crystal  space group  system  functional  result
MgSnPAs  No. 24  -  PET-MAD-S 1.6 (machine-learned potential)  volume 26.5 Å³ per atom
Cu3GeO2(PO4)2  No. 11  neutral Ge vacancy, Ge-rich  r2SCAN meta-GGA  E_form 8.25 eV
SrMgHf2O6 (strontium magnesium hafnium oxide)  No. 137  -  a hybrid's calculation of manganese's light (HSE06 ΔSCF on r²SCAN+U's structure, scaled to measurement)  luminescence energy of divalent manganese 2.4 eV
Ta3GeC2  P63/mmc  -  r2SCAN meta-GGA  bulk modulus B 251 GPa